First-principles data

r2SCAN meta-GGA predicts that SnGe7 (space group C2/m) has a lattice constant a of 14.20 Å, a lattice constant b of 8.196 Å and a lattice constant c of 7.091 Å.
rev-vdW-DF2 predicts that TiN has a lattice constant a of 4.227 Å. Experiment gives it a = 4.235 Å (powder X-ray diffraction).
r2SCAN meta-GGA predicts that Ag2As2SeS5 (space group Cm) (at 3 GPa) has a lattice constant a of 13.98 Å, a lattice constant b of 3.611 Å, a lattice constant c of 8.969 Å, a density of 4.727 g/cm³, a mean distance to the nearest neighbour of 2.361 Å and a mean distance from the As site to its 6 nearest neighbours of 2.548 Å.
rVV10 gives half-Heusler MnIrSn a lattice constant a of 6.191 Å. In the lab, it shows a = 6.182 Å (diffraction).
r2SCANh gives Y₂Fe₁₄B (space group P4₂/mnm) a lattice constant a of 8.793 Å and a lattice constant c of 12.122 Å. Experimentally, Y2Fe14B (P42/mnm) has a = 8.76, c = 12.03 Å.
r2SCAN meta-GGA gives SrPtZn (space group P4/nmm) a lattice constant a of 4.375 Å, a lattice constant c of 7.161 Å, a density of 8.434 g/cm³, a mean distance to the nearest neighbour of 2.817 Å and a shortest distance between two atoms of 2.599 Å.
r2SCAN meta-GGA predicts that Ti₈PbGe₃ (space group Imm2) (at 7.5 gigapascals) has a lattice constant a of 4.495 Å, a lattice constant b of 10.69 Å, a lattice constant c of 7.803 Å, a density of 7.159 g/cm³, a mean distance to the nearest neighbour of 2.586 Å and a shortest distance from Ge to its first shell of neighbours of 2.520 Å.
HSE06 hybrid DFT gives MgCd₂Hg₂Te₅ (space group R3m) a lattice constant a of 4.632 Å, a lattice constant c of 56.54 Å, a density of 6.109 g/cm³ and a mean distance to the nearest neighbour of 2.828 Å.
r2SCAN meta-GGA predicts that a Ge_Al center in TaIrCoAl (space group R3m) (1 out of 8) has a lattice constant a of 4.331 Å, a lattice constant c of 10.60 Å, a mean distance from the doped site to its 8 nearest neighbours of 2.663 Å and a change in volume per atom of 0.199 %.
HSE06 hybrid DFT gives CuAgZnSiSTe3 (space group P1) (+0.8% biaxial strain in the (001) plane) a lattice constant a of 5.914 Å, a lattice constant b of 5.956 Å, a lattice constant c of 7.207 Å, a density of 5.387 g/cm³, a mean distance to the nearest neighbour of 2.410 Å and a shortest distance from Ag to its first shell of neighbours of 2.532 Å.
DFT (PBEsol) predicts that Pr₂Zr₂O₅S₂ (space group I4/mmm) (+1.5% biaxial strain parallel to (001)) has a lattice constant a of 4.022 Å, a lattice constant c of 23.54 Å, a density of 5.305 g/cm³, a mean distance to the nearest neighbour of 2.274 Å, a shortest distance from O to its first shell of neighbours of 1.953 Å and a longest distance from O to its first shell of neighbours of 2.083 Å.
r2SCAN0 gives RuO2 (space group P42/mnm) a lattice constant a of 4.480 Å and a lattice constant c of 3.097 Å. As measured, it has a = 4.51, c = 3.11 Å (tetragonal).
r2SCAN meta-GGA gives grossular (Ca₃Al₂Si₃O₁₂) a lattice constant a of 11.839 Å. Experiment gives it a = 11.837 Å (100 K, diffraction).
r2SCAN meta-GGA gives Ta₅NbC₃ (space group P3m1) a lattice constant a of 3.114 Å, a lattice constant c of 14.85 Å, a density of 13.76 g/cm³ and a mean distance to the nearest neighbour of 2.189 Å.
r2SCAN meta-GGA gives CaPtAs (space group I4₁md) a lattice constant a of 4.200 Å and a lattice constant c of 43.81 Å. Measurements on it find a = 4.18, c = 43.7 Å (tetragonal noncentrosymmetric CaPtAs type, x-ray diffraction).
r2SCAN meta-GGA gives La₂RhNiB₂N₂ (space group P4̄m2) a lattice constant a of 3.774 Å, a lattice constant c of 7.567 Å, a density of 7.535 g/cm³ and a mean distance to the nearest neighbour of 1.909 Å.